Calculated properties

| formula | space group | system | experiment | method | remark | result |
|---|---|---|---|---|---|---|
| amorphous GeSbSe (atomic ratio Ge:Sb:Se = 31:22:47) | - | - | - | r2SCAN+rVV10 | a learned potential made the glass; this method failed its lab check; its conductivities tend to be low | thermal conductivity (Allen-Feldman, 300 K) 0.173 W/mK; thermal diffusivity at 300 K 0.124 mm²/s |
| Rh3Al4 | R-3m | - | - | HISS | - | near-Fermi-level density of states (DOS, window half-width ≈ 0.4 eV) 0.345 states/eV per atom |
| A15 W | - | - | volume 16.42 Å³/atom (diffraction) | LDA | - | volume per atom 15.6 Å^3/atom |
| monoclinic Ag$_{8}$Zn$_{3}$Ga$_{2}$ intermetallic | C2/m | - | - | r2SCAN | - | unscreened plasma frequency 5.23 eV; r.m.s. Fermi speed 8.43 ×10⁵ m/s; ρ·λ 16.3 ×10⁻¹⁶ Ω m²; ω$_{p}$,min 4.93 eV; plasma frequency along the direction where it is highest 5.68 eV; resistivity scaling figure of merit ρλ for the best axis 14.3 ×10⁻¹⁶ Ω m² |
| triclinic C$_{18}$H$_{20}$N$_{4}$O$_{8}$ | P-1 | - | - | HSE06 | - | calculated band gap 3.20 eV |
| tetragonal manganese titanium oxide (MnTi$_{2}$O$_{4}$) | I4$_{1}$/a | - | - | r2SCAN+U | - | elastic stiffness C11 271 GPa; elastic stiffness C12 104 GPa; elastic stiffness C13 128 GPa; elastic stiffness C33 209 GPa; elastic stiffness C44 43.6 GPa; elastic stiffness C66 40.1 GPa |
| tetragonal Ta$_{5}$B$_{2}$P | I4/mcm | (101) surface, outermost layer Ta, subsurface P | - | r2SCAN | - | E$_{vac}$ − E$_{F}$ 3.52 eV |
| rhombohedral RbBe$_{2}$(BO$_{3}$)F$_{2}$ | R-3c | - | RbBe2(BO3)F2 (R32): optical gap 7.75 eV (UV absorption edge) | HSE06 | - | calculated direct band gap 7.93 eV; calculated band gap in the presence of spin-orbit coupling 7.93 eV |
| CrB-type ZrPd | - | - | ZrPd (Cm): formation enthalpy -122.6 kJ/mol (high-temperature mixing calorimetry at 1400 K) | r2SCAN | - | E$_{form}$ -0.68 eV atom⁻¹ |
| L12 FePd$_{3}$ | - | - | - | r2SCAN | - | volume per atom 14.4 Å^3/atom |
| Y6AsSe5 | C2/m | - | - | r2SCAN | - | interband contribution to ε$_{2}$ at 0.5 eV 76; interband contribution to ε$_{2}$ at 0.75 eV 15; interband contribution to ε$_{2}$ at 1 eV 5.6; interband contribution to ε$_{2}$ at 1.25 eV 3.1; interband contribution to ε$_{2}$ at 1.5 eV 2.2; interband contribution to ε$_{2}$ at 2 eV 1.6 |
| hexagonal LuAuIn intermetallic | P-62m | - | - | r2SCAN | - | magnetic moment per atom 0.00 μB per atom |
| rhombohedral bismuth telluride (Bi$_{10}$Te$_{3}$) | R-3m | - | - | r2SCAN+rVV10 | - | density of states at the Fermi level 0.056 per eV per atom |
| La2Zr2O7 | C2/m | O vacancy, site 2c at 0 0 0.5 | - | HSE06 | - | (-/2-) double acceptor level above the valence band 5.50 eV; (-/2-) double acceptor level below the conduction band 0.14 eV |
| GaAl4P4As | R3m | +3.6% shear strain between [0001] and [11-20] | - | LDA | - | hole effective mass m$_{h}$* harmonically averaged over directions 0.322 m0; E$_{strain}$ 3.427 meV/atom; σ$_{shear}$ 1.494 GPa |
| Fe2Co2Al7 | C2/m | - | - | r2SCAN + SOC | - | orbital moment μ$_{L}$ of Co for b-axis magnetisation 0.039 Bohr magnetons |